crystal  space group  system  method  remark  result  measured
BaLaPt10  Pmmm  -  r²SCAN  -  σ_abs/V for a small spherical nanoparticle in water at λ = 400–700 nm 14 μm²/μm³; σ_abs/V for a small spherical nanoparticle in water at λ = 700–1350 nm 4.1 μm²/μm³  -
γ-Sr2GeSe4  -  -  r2SCAN+rVV10  -  nearest-neighbour Ge–Se distance 2.36 Å; nearest-neighbour Sr–Se distance 2.98 Å  -
CuMgCoF6  C2/c  at T = 300 K  r2SCAN+U  -  cubic force at classical thermal amplitudes (% of harmonic) 20; percentage contribution of four-phonon processes to the scattering of heat-carrying phonons 8; coherences' conductivity κC as a percentage of total lattice thermal conductivity 20  -
BaRhPt2Ga4  R-3m  -  r²SCAN  -  E_form -0.72 eV per atom  -
ferberite (FeWO4)  P2/c  -  PBE  -  E_form -1.77 eV per atom  formation enthalpy -1155 kJ/mol (298 K)
TaWMoRu  F-43m  -  PBEsol  without LO-TO splitting  highest optical phonon frequency at Γ 236 1/cm  -
Cs6BaF8  Fm-3m  -  r²SCAN  -  non-SOC r2SCAN band gap 5.97 eV  -
Ti2Mo2Rh  I4/mmm  -  r²SCAN  -  density of states N(E) averaged over approximately EF ± 0.4 eV 0.485 states/eV per atom  -
Ag4ZnIn  P4/mmm  -  r²SCAN  -  wavelength at the reflectance minimum 460 nm; dip reflectivity R_dip 64 %  -
minrecordite CaZn(CO3)2  -  (10-14) face, outermost layer O, subsurface O and C, from the bulk band edges  r²SCAN  -  surface ionisation energy 6.77 eV  -
RhPTe  P2_1/c  -  HSE06  -  calculated band-gap energy 0.52 eV  -
Ta3SnGe5  C2  -  MACE-MPA-0 (machine-learned potential)  without LO-TO splitting  highest optical phonon frequency at Γ 232 1/cm  -
Pt2CrSe6  C2/m  -  r2SCAN+rVV10  -  1D u_rms(Pt) at 298 K 0.085 Å; 1D u_rms(Cr) at 298 K 0.104 Å; 1D u_rms(Se) at 298 K 0.097 Å  -
Li2MnGeSe4  Pmn2_1  -  r²SCAN  -  nearest-neighbour Ge–Se distance 2.36 Å; nearest-neighbour Li–Se distance 2.51 Å; nearest-neighbour Mn–Se distance 2.52 Å  -
Cu2Sb-type Mn2Sb  -  -  r²SCAN  -  volume 18.8 Å3/atom  volume 18.17 Å³/atom (diffraction)
Ni2CoTe3  P2_1/m  -  r2SCAN+rVV10  -  5p orbital population per Te atom (occupied states) 4.3; EF-referenced center of mass of the occupied Te 5p partial DOS -3.67 eV  -
Cs3Cd2InBr8  P-3m1  -  r2SCAN with spin–orbit coupling  -  bandgap (r2SCAN, SOC included) 2.31 eV  -
PrEuPd4  F-43m  (1 1 0) face  r²SCAN  -  workfunction 3.50 eV  -
In3PaF8  Pm-3m  -  r²SCAN  -  energy offset between the first and second valence bands 0.00 eV  -
Sc6PtAs2S3  C2/m  -  r²SCAN  -  bare conduction-electron plasma energy Ep 2.79 eV; minimum principal-axis bare plasma energy ħω_p,min 2.00 eV; lowest bulk plasmon energy 17.57 eV; solar absorptance of an opaque sample 55 %; visible transmittance T_vis at a film thickness of 10 nm 47 %; energy width ΔE of the hyperbolic window 0.00 eV  -
TlBiS2  R-3m  vacant Bi site (Va_Bi)  r2SCAN+rVV10 with HSE06 band edges  further charges may be stable  E(+/3−) - E_VBM 0.09 eV; E_CBM - E(+/3−) 0.75 eV  -
ScZrSe  Cmcm  -  r²SCAN  metallic, and in good metals electrons carry most of the heat  B/G ratio 1.66; longitudinal speed of sound 5.42 km/s; S-wave velocity VS 3.13 km/s; average sound velocity 3.48 km/s; Debye temperature (ΘD) 370 K; κph,min 0.83 W/mK  -
K2SrThSe4  P2/m  -  r2SCAN+rVV10  -  calculated smallest direct gap 2.35 eV; calculated band gap in the presence of spin-orbit coupling 2.28 eV  -
Nb10Si6C  P-31m  -  r²SCAN  -  thermal expansion coefficient along the a axis at room temperature 4.6 ppm/°C; linear thermal expansion coefficient αb at room temperature 4.6 ppm/°C; linear thermal expansion coefficient along the c axis at room temperature 9.6 ppm/°C  -
MoSe2  P-6m2  -  r2SCAN+rVV10  -  G-modulus 33 GPa; elastic modulus (E) 82 GPa  -
Zn4P6N12Se  I-43m  at T = 300 K  r²SCAN  -  κL (isotopically pure) 26 W/mK; heat capacity at constant volume (Cv) 2.06 MJ/(m³ K); cubic force at classical thermal amplitudes (% of harmonic) 12  -
W2GaC  P6_3/mmc  -  SevenNet-0 (machine-learned potential)  -  E_form -0.06 eV per atom  -
BiSbOS2  P4/nmm  -  r2SCAN+rVV10 shifted to the HSE06 gap  -  E_onset (direct absorption, α = 10/μm) 0.72 eV; direct optical absorption coefficient α at λ = 589 nm 62 per μm; ideal solar conversion efficiency of a 0.5 micron thick PV cell without phonon-assisted absorption 13.9 %  -
NbOsAs  F-43m  -  HSE06  -  calculated band-gap energy 0.98 eV  -
CeMn2Si2  I4/mmm  -  r²SCAN  -  E_form -0.61 eV per atom  -
tetragonal MgSiAs2(110)/chalcopyrite MgGeAs2(110)  -  -  r2SCAN+rVV10 with dielectric-dependent hybrid r2SCAN band edges  not checked against measurements  valence band offset ΔEv (positive if lower in MgGeAs2) -0.24 eV; conduction band offset ΔEc (positive if lower in MgGeAs2) 0.05 eV  -
Y5AgSe8  F-43m  at T = 300 K  r2SCAN+rVV10  -  wavenumber below which vibrational modes carry 50% of the heat current 25 1/cm; wavenumber below which vibrational modes carry 90% of the heat current 90 1/cm  -